DFT results

We ran DFT-r2SCAN on PtSi3Y2 (Imm2) and found that its ε_2 at 0.5 eV excluding the intraband (Drude) term is 41, its ε_2 at 0.75 eV excluding the intraband (Drude) term is 28, its ε_2 at 1 eV excluding the intraband (Drude) term is 30, its ε_2 at 1.25 eV excluding the intraband (Drude) term is 24, its ε_2 at 1.5 eV excluding the intraband (Drude) term is 22 and its ε_2 at 2 eV excluding the intraband (Drude) term is 13.
When Al2N4ScY (P2/m) (+2.4% biaxial strain in the (001) plane) is calculated with DFT-r2SCAN, the maximum distance from N to its first-shell neighbors is 2.344 Å and the lattice strain Δd/d_0 of the (001) planes is -0.935 %.
When N2O2Se3 (C2/c) is calculated with rVV10, the lowest ω_opt(Γ) (< 0 if imaginary) is 43.13 cm-1.
We ran r2SCAN+rVV10 on CoGa2VTe6 (P3m1) and found that its V/N is 27.1 Å^3/atom.
When MoRu3 (Pmmn) is calculated with DFT-r2SCAN, the Mo 4d projected DOS at the Fermi level (states/eV per Mo atom) is 0.65 and the Ru 4d projected DOS at the Fermi level (states/eV per Ru atom) is 0.84.
We ran HSE06+D3(BJ) on SnBr2I2 (C2/c) (at 1.5 GPa) and found that its lowest ω_opt(Γ) (< 0 if imaginary) is 26.90 cm-1.
We ran DFT-r2SCAN on TlPdTc2O8 (P-1) and found that its Θ_CW is -148 K.
We ran r2SCAN+rVV10 on BaCaP2Zn (Cmc21) (at 300 K) and found that its median mean free path of heat-carrying phonons is 41 nm, its v_median of heat-carrying phonons is 2.4 km s⁻¹ and its median lifetime of the phonons responsible for heat conduction is 14 ps.
When Cl8CoNa6 (R-3m) is calculated with r2SCAN+U, the AFM–PM transition temperature T_N is 0.28 K, the magnetic ordering temperature in the mean-field approximation is 0.83 K, the Θ_CW is -2.5 K, the energy span of the magnon dispersion is 0.28 meV and the spin-wave velocity v_sw (maximum) is 0.24 km s⁻¹.
When CsF4Mo (P21/c) is calculated with r2SCAN+U, the energy above the ground-state hull is 0.0 meV per atom and the mass density is 4.65 g cm⁻³.
We ran EAM (force field) on FeNi2PdPt4 (Pm) (remark: without LO-TO splitting) and found that its highest Γ-point phonon frequency is 251 cm-1.
When Cl3Hg2KO3S (Cmc21) is calculated with r2SCAN+rVV10 shifted to the HSE06 gap, the a-axis refractive index at 589 nm is 1.83, the index of refraction along b at a wavelength of 589 nm is 2.08 and the refractive index along the c axis at 589 nm is 1.92.
We ran r2SCAN+rVV10 on EuFrTe3Zn (Cmcm) and found that its total magnetic moment per atom is 0.00 μ_B/atom.
We ran DFT-r2SCAN on Co8O23Sr8 (I4/mmm) (remark: the magnetic order is undecided) and found that its maximum local magnetic moment is 2.29 μB, its μ_0M is 0.47 T and its absolute DOS spin polarization at E_F is 6 %.
We ran DFT-PBEsol on Cu2Se3Ti (C2/m) and found that its formation energy is -0.66 eV atom⁻¹.
When Pb3Se3SnTe (R3m) (-1% biaxial strain in the (0001) plane) is calculated with GFN1-xTB (tight binding), the lowest ω_opt(Γ) (< 0 if imaginary) is 42.76 cm-1.
When D019 WCo3 (P63/mmc) is calculated with r2SCAN, at 300 K with vibrations, the r2SCAN volume at 300 K including vibrational effects is 11.61 Å^3/atom. Experiment gives it a volume of 11.69 Å³/atom (diffraction).
We ran mTASK on AsCd2P3Si2 (C2) and found that its hole conductivity effective mass (directional harmonic mean) is 0.311 m₀.
We ran DFT-r2SCAN on CaGe2RhZn (I-4m2) and found that its formation energy is -0.56 eV atom⁻¹.
When recoil-free γ-ray resonance absorption by antimony-121 in O9P3Sb (C2221) is calculated with DFT-r2SCAN, the isomer shift (IS) at the Sb site relative to InSb is -10.50 mm/s, the eQV_zz(Sb) is 9.86 mm/s, the electric field gradient V_zz at Sb is -22.5 ×10²¹ V/m² and the electric field gradient asymmetry η at the antimony nucleus is 0.17.
We ran an optimally tuned hybrid (PBE-based) on B1 BaO and found that its tuned short-range exact-exchange admixture is 22.8 % and its second central moment of the Wannier function used in the tuning procedure is 1.78 Å².
When the interface between a-Ti0.9Si0.1O2 and Si3Ge is calculated with r2SCAN with hybrid band edges (remark: a learned potential made the glass; this method failed its lab check), the valence band offset (VBO, barrier for holes) is 3.626 eV.
When a neutral Ge antisite on the W site in Ge2Si2TaW (P4/mmm) (24-atom cell) is calculated with DFT (LDA), the N(E) within ~0.4 eV of E_F is 0.322 states/eV per atom.
When Al3Ir5 (Cmmm) (on the lattice of Pt5Al3) is calculated with MN12-SX, the N(E) within ~0.2 eV of E_F is 0.500 states/eV per atom.
We ran r2SCAN+D3(BJ) on Br3F2HI3Sc3 (Cm) (remark: doubtful) and found that its m_e* is 1.19 m₀.
We ran DFT-r2SCAN on CSc8Se3Te3 (R-3m) and found that its N(E_F) with SOC is 0.53 per eV per atom.
We ran DFT-r2SCAN on Nb4RhTi4 (I4/mmm) and found that its ε′(633 nm) is -7.6 and its imaginary part of the dielectric function at 633 nm is 26.
We ran r2SCAN + spin-orbit coupling on Mg(H2PO4)2·4H2O (P-1) and found that its SOC-induced valence-band spin splitting is 0.00 meV, its coefficient α of the SOC-induced valence-band spin splitting is 0.00 eV Å, its conduction-band spin splitting is 0.00 meV and its spin-splitting parameter α of the conduction band is 0.00 eV Å.
When Mn2TiV (P4/mmm) is calculated with DFT-r2SCAN, the average net Bader charge per Ti atom is 1.11 e, the average net Bader charge per V atom is 0.59 e and the average net Bader charge per Mn atom is -0.85 e.
We ran HISS on AuCuO2 (P63/mmc) and found that its total magnetic moment per atom is 0.49 μ_B/atom.
When SnP2O6 (P21/c) is calculated with DFT-HSE06, the calculated bandgap is 5.54 eV.
When As4MoTaW2 (Amm2) is calculated with DFT-PBEsol, the formation energy is -0.20 eV atom⁻¹.